Computed values

AgP2 [P21/c] | r2SCAN | atomic volume: 18.9 Å3/atom [measured: volume = 18.76 Å³/atom (diffraction)]
SrCeScO4 [Cmc21] | r2SCAN+U | atomic volume: 14.6 Å3/atom
Co2 Hf3 In3 [#189] | r2SCAN | atomic volume: 18.6 Å3/atom
As1 Ba1 F1 [#63], -2% isotropic strain within the (001) plane | PBEsol | atomic volume: 22.4 Å3/atom
Fe2 Ge1 Mn1 Si1 [#51] | PET-OMat-S (machine-learned potential) | atomic volume: 12.7 Å3/atom
SnReS4 [Cm] | vdW-DF (remark: doubtful: the cells may differ in a second way, such as a distortion that only some of them made, so their differences needn't come from the stated change) | atomic volume: 22.5 Å3/atom
ordered GaTe$_{0.5}$S$_{0.5}$ [#160], uniaxially strained by -3% along [1$\bar{1}$00] | PET-MAD-S 1.6+D3(BJ) (machine-learned potential) | atomic volume: 25.2 Å3/atom
Mn1 S3 V2 [#167] | r2SCAN | atomic volume: 16.1 Å3/atom
In2 N1 Y6 [#225] | r2SCAN | atomic volume: 25.5 Å3/atom
strontium dicarbide-I | PET-OMATPES (a learned potential that was trained on r2SCAN), at its own relaxed structure and not DFT's | atomic volume: 19.0 Å3/atom [measured: volume = 19.09 Å³/atom (diffraction)]
F1 N3 Ti3 [#123] | r2SCAN | atomic volume: 10.2 Å3/atom
Al2 Ba1 Ca1 Zn2 [#164] | HSEsol | atomic volume: 24.7 Å3/atom